formula & symmetry & case & method & remark & result & experimental value \\
\hline
Bi$_{6}$MoO$_{12}$ & R$\bar{3}$ & Zn$_\text{i}$ defect & r2SCAN, against HSE06's band edges & - & deepest defect level measured from the nearest band edge 0.18 eV & - \\
maricite-type AgMnVO$_{4}$ & - & - & r2SCAN+U & - & formation enthalpy -1.89 eV per atom & - \\
YPSe$_{2}$S$_{2}$ & P$\bar{1}$ & - & hybrid DFT (HSE06) & - & calculated band gap 2.46 eV & - \\
Y2Pd2Ga3 & C2/m & - & DFT (r2SCAN) & metallic, and in good metals electrons carry most of the heat & ratio of bulk modulus to shear modulus 2.41; speed of longitudinal sound waves 4.64 km s⁻¹; sound velocity v$_{T}$ (shear mode) 2.40 km s⁻¹; Debye velocity 2.68 km s⁻¹; Debye temperature T$_{D}$ 300 K; theoretical minimum κ$_{L}$ 0.74 W/m·K & - \\
MgSc$_{2}$S$_{3}$ & P$\bar{3}$m1 & - & DFT (r2SCAN) & metallic, and in good metals electrons carry most of the heat & ratio of bulk modulus to shear modulus 1.78; speed of longitudinal sound waves 7.12 km s⁻¹; sound velocity v$_{T}$ (shear mode) 4.03 km s⁻¹; Debye velocity 4.49 km s⁻¹; Debye temperature T$_{D}$ 512 K; theoretical minimum κ$_{L}$ 1.2 W/m·K & - \\
cubic CsCdCl3 & Pm-3m & - & r2SCAN+rVV10 & - & vibrational contribution to the free energy at 50 K 20 meV/atom; vibrational contribution to the free energy at 100 K 12 meV/atom; vibrational contribution to the free energy at 200 K -17 meV/atom; vibrational contribution to the free energy at 298 K -58 meV/atom; vibrational contribution to the free energy at 600 K -226 meV/atom; vibrational contribution to the free energy at 1000 K -510 meV/atom & - \\
ScSbS$_{3}$ & P2$_{1}$/m & temp. 300 K & r2SCAN+rVV10 & - & median velocity of phonons carrying heat along the best-conducting direction 2.0 km s⁻¹; median phonon scattering time for heat-carrying modes in the direction of best heat conduction 16 ps & - \\
a-Ge$_{24}$Si$_{10}$Se$_{41}$Te$_{25}$ & - & - & r2SCAN+rVV10 & a learned potential made the glass & dens. 4.43 g/cm³ & - \\
Ba$_{7}$PtAu$_{4}$ & Cm & - & DFT (r2SCAN) & - & ⟨q$_{Bader}$⟩(Ba) 1.12 e; ⟨q$_{Bader}$⟩(Pt) -1.74 e; ⟨q$_{Bader}$⟩(Au) -1.53 e & - \\
Ba$_{2}$Ho(BO$_{3}$)$_{2}$Cl & P2$_{1}$/m & temp. 300 K & DFT (r2SCAN) & - & lattice thermal conductivity along the a axis within a single 100 nm grain 1.3 W/m·K; lattice contribution to the thermal conductivity along b within one grain of size 100 nm 1.4 W/m·K; phonon thermal conductivity in the c direction inside one 100 nm grain 0.91 W/m·K & - \\
Ca3AlGa2Si2TaO14 & C2 & - & DFT-PBEsol & - & K$_{0}$ 108 GPa & - \\
UPb$_{2}$K$_{3}$S$_{6}$ & C2/m, #12 & - & r2SCAN+rVV10 & - & CBM effective mass 5.40 m₀ & - \\
MnFeP$_{2}$ & Pmn2$_{1}$ & - & DFT (r2SCAN) & - & formation enthalpy -0.46 eV per atom & - \\
Ba$_{4}$In$_{2}$P & I4/mmm & - & DFT (r2SCAN) & - & ħω_p 2.99 eV; rms electron group velocity at E$_{F}$ 4.86 ×10⁵ m/s; bulk resistivity × electron mean free path 30.9 ×10⁻¹⁶ Ω m²; min. plasma freq. 1.59 eV; largest principal plasma frequency 3.48 eV; resistivity scaling figure of merit ρλ for the best axis 23.3 ×10⁻¹⁶ Ω m² & - \\
RbKAgSb & Ama2 & - & vdW-DF-cx & - & excess enthalpy over a mechanical mixture of Cmcm Rb$_{2}$AgSb and Cmcm K$_{2}$AgSb 4.981 meV/atom & - \\
hexagonal Al$_{4}$SiC$_{4}$ & - & P = 1.5 GPa & DFT-PBEsol & - & calculated minimum direct band gap 1.694 eV & Al4SiC4 (hexagonal wurtzite-type Al4SiC4, P63mc) at ambient pressure: smallest direct gap = 3.2 eV (phase modulated spectroscopic ellipsometry) \\